C20H36N4O10 (space group P-1)
functional: r2SCAN+rVV10 shifted to the HSE06 gap
RI (long-wavelength limit): 1.61
high-frequency dielectric constant: 2.60
real part of the complex refractive index at 589 nm: 1.63
birefringence in the long-wavelength limit: 0.222
optical anisotropy Δn (589 nm): 0.236
Vd: 49

orthorhombic ordered Cs0.25Na0.75I (space group Cmmm, #65)
functional: r2SCAN+rVV10 shifted to the HSE06 gap
RI (long-wavelength limit): 1.81
high-frequency dielectric constant: 3.28
real part of the complex refractive index at 589 nm: 1.86
birefringence in the long-wavelength limit: 0.011
optical anisotropy Δn (589 nm): 0.012
Vd: 24

rocksalt potassium iodide
functional: r2SCAN shifted to the HSE06 gap + SOC
RI (long-wavelength limit): 1.72
high-frequency dielectric constant: 2.97
real part of the complex refractive index at 589 nm: 1.76
Vd: 26
threshold energy for direct absorption of 1 per micrometer: 4.74 eV
calculated absorption onset energy minus bandgap: 0.02 eV
experiment: refractive index 1.6664 (at 589 nm, 293 K), electronic permittivity 2.69 (rock-salt, square of optical refractive index)

monoclinic Tl2LaPuS4 (space group P2/m, #10)
functional: r2SCAN+rVV10 shifted to the HSE06 gap
RI (long-wavelength limit): 2.44
high-frequency dielectric constant: 5.94
real part of the complex refractive index at 589 nm: 2.56
birefringence in the long-wavelength limit: 0.040
optical anisotropy Δn (589 nm): 0.061
threshold energy for direct absorption of 1 per micrometer: 2.65 eV

tetragonal Mg30ZnVO32 (space group P4/mmm, #123)
functional: r2SCAN+U shifted to the HSE06 gap
RI (long-wavelength limit): 1.72
high-frequency dielectric constant: 2.95
real part of the complex refractive index at 589 nm: 1.74
birefringence in the long-wavelength limit: 0.002
optical anisotropy Δn (589 nm): 0.003
Vd: 61

rhombohedral KNF6 (space group R-3m, #166)
functional: r2SCAN shifted to the HSE06 gap
RI (long-wavelength limit): 1.54
high-frequency dielectric constant: 2.38
real part of the complex refractive index at 589 nm: 1.56
birefringence in the long-wavelength limit: 0.009
optical anisotropy Δn (589 nm): 0.011
Vd: 47

Na2Co(SeO4)2 (space group P-1)
functional: r2SCAN+U shifted to the HSE06 gap
RI (long-wavelength limit): 1.69
high-frequency dielectric constant: 2.85
real part of the complex refractive index at 589 nm: 1.71
birefringence in the long-wavelength limit: 0.104
optical anisotropy Δn (589 nm): 0.110
Vd: 44

orpiment (arsenic trisulfide)
functional: r2SCAN+rVV10 shifted to the HSE06 gap
RI (long-wavelength limit): 2.69
high-frequency dielectric constant: 7.21
real part of the complex refractive index at 589 nm: 2.90
birefringence in the long-wavelength limit: 0.344
optical anisotropy Δn (589 nm): 0.417
Vd: 9.4
experiment: refractive index 3.02 (at 671 nm, greatest principal value, principal index alpha in lithium light), electronic permittivity 7.5, size of the birefringence 0.62 (orpiment, at 589 nm)

rhombohedral MgNiAl4O8 (space group R3m, #160)
functional: r2SCAN+U shifted to the HSE06 gap
RI (long-wavelength limit): 1.74
high-frequency dielectric constant: 3.02
real part of the complex refractive index at 589 nm: 1.76
birefringence in the long-wavelength limit: 0.024
optical anisotropy Δn (589 nm): 0.028
Vd: 61

monoclinic Na2Li2MnO4 (space group C2/m, #12)
functional: r2SCAN+U shifted to the HSE06 gap
RI (long-wavelength limit): 1.95
high-frequency dielectric constant: 3.80
real part of the complex refractive index at 589 nm: 2.04
birefringence in the long-wavelength limit: 0.166
optical anisotropy Δn (589 nm): 0.190
Vd: 13

Rb2AlH5 (space group P4/mmm)
functional: r2SCAN shifted to the HSE06 gap
RI (long-wavelength limit): 1.68
high-frequency dielectric constant: 2.81
real part of the complex refractive index at 589 nm: 1.72
birefringence in the long-wavelength limit: 0.049
optical anisotropy Δn (589 nm): 0.055
Vd: 24

Na2SrCoV2O8 (space group P21/c)
functional: r2SCAN+U shifted to the HSE06 gap
RI (long-wavelength limit): 1.98
high-frequency dielectric constant: 3.93
real part of the complex refractive index at 589 nm: 2.04
birefringence in the long-wavelength limit: 0.009
optical anisotropy Δn (589 nm): 0.006
Vd: 22

orthorhombic rubidium triiodide (space group Pnma, #62)
functional: r2SCAN+rVV10 shifted to the HSE06 gap
RI (long-wavelength limit): 2.33
high-frequency dielectric constant: 5.45
real part of the complex refractive index at 589 nm: 2.69
birefringence in the long-wavelength limit: 0.870
optical anisotropy Δn (589 nm): 1.355
threshold energy for direct absorption of 1 per micrometer: 2.69 eV

rhombohedral Zn3BeS4 (space group R3m, #160)
functional: r2SCAN shifted to the HSE06 gap
RI (long-wavelength limit): 2.27
high-frequency dielectric constant: 5.14
real part of the complex refractive index at 589 nm: 2.34
birefringence in the long-wavelength limit: 0.020
optical anisotropy Δn (589 nm): 0.022
Vd: 23

orthorhombic Na2IrH5 (space group Pnma, #62)
functional: r2SCAN shifted to the HSE06 gap + SOC
RI (long-wavelength limit): 2.00
high-frequency dielectric constant: 4.00
real part of the complex refractive index at 589 nm: 2.06
birefringence in the long-wavelength limit: 0.045
optical anisotropy Δn (589 nm): 0.057
Vd: 22

Pb2NiNpO8 (space group Cmmm)
functional: r2SCAN+U shifted to the HSE06 gap
RI (long-wavelength limit): 2.28
high-frequency dielectric constant: 5.20
real part of the complex refractive index at 589 nm: 2.40
birefringence in the long-wavelength limit: 0.208
optical anisotropy Δn (589 nm): 0.228
threshold energy for direct absorption of 1 per micrometer: 3.07 eV